Experiment gives LuTiGe (P4/nmm, 6 atoms per cell, powder X-ray diffraction) a unit cell volume of 117.2 Å³.